DFT results

Compound; Space group; System; Method; Result; experiment
cubic LiRuGa2; Fm-3m, no. 225; -; PBEsol; "D_calc 7.692 g/cm3; mean nearest-neighbour distance 2.589 Å; lattice parameter a 5.978 Å; mean bond length between the Ru site and its 8 nearest neighbours 2.589 Å"; a = 6.077 Å (diffraction)
T2-MgAl2C2; -; -0.8% biaxial strain in the (11-20) plane; PBEsol; calculated minimum direct band gap 2.873 eV; -